DFT results

formula, space group, case, theory, remark, result, lab value
orthorhombic intermetallic Sr3Pd2Ag, Pnma, -, r²SCAN, -, mean Bader effective charge QB of Sr 1.28 e; mean Bader effective charge QB of Pd -1.53 e; mean Bader effective charge QB of Ag -0.78 e, -
hexagonal Ti4InMgC2 (titanium indium magnesium carbide), P-6m2, -, PET-MAD-S 1.6 (machine-learned potential), -, lowest optical phonon frequency at Γ (imaginary shown as negative) 76.94 cm⁻¹, -
monoclinic intermetallic Ba8RhPt2, C2/m, -, r2SCAN+rVV10, -, ΔHf -0.4 eV/atom, -
cubic BaZrO3(100) on a hexagonal BeO(10-10) substrate, -, -, r2SCAN+rVV10, -, work of interfacial separation 1.91 J/m2; shortest distance across the interface 1.67 angstrom; interface dipole Δ -0.525 eV, -
rhombohedral Rb3La3US8 (rubidium lanthanum uranium sulfide), R-3m, -, r2SCAN+rVV10, -, n-type DOS effective mass 2.7 m_0; electron effective density of states (Nc) at 300 K 1.1e+20 per cm³; energy separation to the next conduction band of the same spin 0.21 eV; spin splitting between the conduction band edges 0.75 eV; valence-band hole effective mass 3.3 m_0; mdh* 2.2 m_0, -
monoclinic Mn2GeCl6, C2/m, -, rVV10, -, lowest optical phonon frequency at Γ (imaginary shown as negative) 43.45 cm⁻¹, -
orthorhombic Rb2CuBr2Cl2, Cmce, -, r2SCAN+rVV10 shifted to the HSE06 gap, -, "zero-frequency electronic refractive index 1.85; electronic contribution to the dielectric constant 3.43; real part of the complex refractive index at 589 nm 2.00; optical birefringence (λ → ∞) 0.015; Δn at 589 nm 0.047; E_onset (direct absorption, α = 1/μm) 2.64 eV", -
orthorhombic SrCuO2, -, -, G0W0 from HSE06, -, spin-conserving Eg^dir (G0W0/HSE06) 4.77 eV; exchange splitting of the conduction band minimum from G0W0 on top of HSE06 0.00 eV; QP energy gap Eg from HSE06-based G0W0 4.42 eV; splitting between majority- and minority-spin valence band edges in HSE06-based G0W0 0.00 eV, "optical gap 1.42 eV (roughly, for light polarised along the Cu–O chains, at 300 K, by optical absorption and photoreflectance, on a single crystal)"
orthorhombic YSeS, Pmmn, 2 + 2 superlattice, HSE, -, E_onset (α = 10 μm⁻¹) 3.683 eV; R at 589 nm 21.59 %; real part of the complex refractive index at 589 nm 2.735; extinction coefficient κ (λ = 589 nm) 0.028; real part of the complex refractive index at 193 nm 2.324; extinction coefficient κ (λ = 193 nm) 1.713, -
Ba2HfO4, I4/mmm, -, r²SCAN, -, electron–LO-phonon coupling constant αe 2.41; electron polaron binding energy 147 meV; electron-polaron mass m_pol 0.89 m_0; hole polaron coupling constant (Froehlich alpha) 4.37; h⁺ polaron binding energy 274 meV; h⁺ polaron eff. mass 5.8 m_0, -
monoclinic Sm2SCl4, C2/c, hole carriers, r2SCAN+SOC, -, maximum power factor per unit relaxation time (PF/τ) at 300 K 11 ×10¹⁰ W/(m K² s); maximum power factor per unit relaxation time (PF/τ) at 600 K 15 ×10¹⁰ W/(m K² s); maximum power factor per unit relaxation time (PF/τ) at 900 K 18 ×10¹⁰ W/(m K² s), -
orthorhombic AgNiCoO4 (silver nickel cobalt oxide), Pna21, -, HSEsol, -, magnetic moment per atom 0.0 μ_B/atom, -
In4AsP3, Amm2, "neutral As vacancy, As-rich", r2SCAN+rVV10, -, formation energy before relaxation 3.11 eV; change in total magnetization 0.9 Bohr magnetons, -
cubic Laves phase TaCo2, -, -, r²SCAN, -, phonon contribution to the Helmholtz free energy (T = 50 K) 35 meV/atom; phonon contribution to the Helmholtz free energy (T = 100 K) 32 meV/atom; phonon contribution to the Helmholtz free energy (T = 200 K) 15 meV/atom; phonon contribution to the Helmholtz free energy (T = 298 K) -12 meV/atom; phonon contribution to the Helmholtz free energy (T = 600 K) -138 meV/atom; phonon contribution to the Helmholtz free energy (T = 1000 K) -363 meV/atom, -
"cubic HfRu(110) on a cubic C(110) substrate, coincidence cell 3", -, -, r2SCAN+rVV10, this method failed a lab check: work of separation, work of interfacial separation 5.17 J/m2, -
tetragonal Mn2FeN3 (manganese iron nitride), I4/mmm, (001) surface plane, r²SCAN, -, γ_surf 1.1 J/m2, -